Computed values

LiFeAs (P4/nmm) / DFT-PBE / lattice constant a: 3.782 Å / lattice constant c: 6.132 Å / density: 5.214 g/cm³ / mean distance to the nearest neighbour: 2.464 Å / shortest distance between two atoms: 2.345 Å [measured: a = 3.775, c = 6.353 Å (tetragonal, powder, diffraction)]
Nb2AsP (Imm2), Se substituting for As, 20% Se / DFT-PBEsol / lattice constant a: 3.353 Å / lattice constant b: 3.398 Å / lattice constant c: 11.47 Å / mean distance from the doped site to its 6 nearest neighbours: 2.598 Å / change in volume per atom: 0.016 %